Computed values

Rb3K2Fe3O6 (I-42d)
functional: PBE+U
maximum spin magnetic moment on a single atom: 4.120 μ_B

EuBe3Al2O7 (Cm)
functional: DFT (r2SCAN)
V/N: 9.1 Å³/atom

wurtzite boron monophosphide, -3.6% biaxial (11-20) strain at constant perpendicular cell length
functional: SevenNet-0 (machine-learned potential)
strain energy per atom: 36.87 meV/atom
mean biaxial stress (tension positive): -14.95 GPa

Sc2BAlN4 (R3m)
functional: PW91
remark: doubtful: it includes the strain energy of another functional's geometry
formation energy per atom: -1.10 eV/atom

rock-salt lithium iodide, biaxial ε∥ = -1.5%, (001) plane
functional: DFT (PBEsol)
effective mass of electrons: 0.56 m_e

NaAlSe2 (I-42d)
functional: GW (G₀W₀@r2SCAN)
computed energy band gap: 4.56 eV

uranyl metaborate (C2)
functional: r2SCAN+rVV10
modulus of elasticity in shear: 37 GPa
Young's modulus: 91 GPa

MnAs (F-43m), double counting: fixed, kelvin: 600
functional: PBEsol+DMFT at 600 K with a fixed double counting, paramagnetic
DMFT bandgap Eg in the PM phase: 0.0 eV
max. long-lived local moment mz (DMFT, PM phase): 3.6 μ_B
maximum root-mean-square z component of the instantaneous local moment in DMFT: 3.73 μ_B
experimental value: MnAs (P63/mmc): band gap = 0 eV (a metal, no gap)

HfZrSe4 (P21/m), isolated sheet, layer count 1
functional: PET-MAD-S 1.6+D3(BJ) (machine-learned potential)
cleaving energy: 0.34 J/m2

zinc-blende cadmium(II) selenide, biaxial ε∥ = +2.4%, (111) plane
functional: Stillinger-Weber (force field)
V/N: 28.6 Å³/atom
experimental value: unstrained CdSe (P63mc): volume = 28.05 Å³/atom (diffraction)

KAg2F6 (P4/m)
functional: DFT (r2SCAN)
formation energy per atom: -1.70 eV/atom

TaNbO5 (Pmn21)
functional: HSE06@PBE
computed Eg (direct): 4.672 eV